{"formula": "Ca2VN3", "sg": "C2/c", "case": "lattice parameters set to Ca2NbN3 values", "xc": "HSEsol", "calculated energy gap [eV]": 1.4}
{"formula": "ordered In0.625Al0.125Ga0.25P0.125As0.875", "sg": "Pm", "case": "(100) biaxial strain, ε = -4.5%", "xc": "B3PW91", "calculated energy gap [eV]": 1.1}
{"formula": "ordered MgGa0.5Al0.5", "sg": "P21/m", "xc": "r²SCAN", "calculated energy gap [eV]": 0.0}
{"formula": "VZr2Se2S4", "sg": "C2/m", "xc": "r²SCAN", "calculated energy gap [eV]": 0.0}
{"formula": "Hf2AlB2", "sg": "Cmmm", "xc": "r²SCAN", "calculated energy gap [eV]": 0.0}
{"formula": "Ca3Cu2O5", "sg": "Immm", "xc": "HSE", "calculated energy gap [eV]": 3.0}
{"formula": "HfPt2S2Se4", "sg": "P3m1", "xc": "r2SCAN+D3(BJ)", "calculated energy gap [eV]": 0.5}
{"formula": "ordered Tl3Mg0.125Zn0.875Cl5", "sg": "I-4m2", "xc": "HSEsol", "calculated energy gap [eV]": 4.0}
{"formula": "Ag4GeO4", "sg": "P42/n", "xc": "HSE", "calculated energy gap [eV]": 1.5}
{"formula": "CBr2Se4", "sg": "Pna21", "case": "external pressure of 1 GPa", "xc": "DD-RSH-CAM", "calculated energy gap [eV]": 2.4}
{"formula": "La2Ni3MnSi4", "sg": "P-4m2", "case": "lattice parameters set to La2Ni3MnGe4 values", "xc": "MS-B86bl", "calculated energy gap [eV]": 0.0}
{"formula": "Ba2Ca3Ga2", "sg": "C2/m", "xc": "r²SCAN", "calculated energy gap [eV]": 0.0}
{"formula": "Tm2S3", "sg": "Ia-3", "case": "geometry optimized with r2SCAN", "xc": "DD-r2SCANH", "remark": "4f levels left out", "calculated energy gap [eV]": 3.7, "measured": "Tm2S3 (cubic): band gap 2.43 eV"}
{"formula": "Pr2Pt2In", "sg": "P4/mbm", "xc": "HSE", "calculated energy gap [eV]": 0.0}
{"formula": "CoGaAl", "sg": "P42/mmc", "xc": "GGA-PBEsol", "calculated energy gap [eV]": 0.0}
{"formula": "CaRe2O8", "sg": "P-3m1", "xc": "r2SCAN+rVV10", "calculated energy gap [eV]": 4.4}
{"formula": "ZrTaNb6", "sg": "Amm2", "xc": "optB86b-vdW", "calculated energy gap [eV]": 0.0}
{"formula": "WTi3N4", "sg": "P3m1", "xc": "HSE", "calculated energy gap [eV]": 0.0}
{"formula": "Tl5Br4I", "sg": "C2/m", "xc": "HSE", "calculated energy gap [eV]": 2.8}
{"formula": "KBe2BO3F2", "sg": "R32", "case": "(10-10) biaxial strain, ε = -1.5%", "xc": "HSE", "calculated energy gap [eV]": 8.2, "measured": "unstrained KBe2BO3F2 (R32): optical gap 8.43 eV (UV absorption edge)"}
{"formula": "Li2PdZnO4", "sg": "P2/m", "xc": "QSGW", "calculated energy gap [eV]": 2.9}
{"formula": "ordered Mg0.75Zn0.25S", "sg": "P-43m", "xc": "HSE", "calculated energy gap [eV]": 4.1}
{"formula": "Pd3V2S8", "sg": "P-3m1", "xc": "HSE", "calculated energy gap [eV]": 1.7}
{"formula": "Ca6N2Se3", "sg": "R-3c", "xc": "HSE", "calculated energy gap [eV]": 2.7}